Simulation summary

Within HSE06, Cs$_2$CaCl$_4$ in I4/mmm, #139 is found to have a calculated band gap E$_g$ of 6.52 eV.
beta-Cd(OH)$_2$ was studied in HSE06, where its calculated band gap E$_g$ equals 3.42 eV. When Cd(OH)2 (P-3m1) is measured, the band gap is 4.45 eV (nanostructure, 40 nm, optical absorption).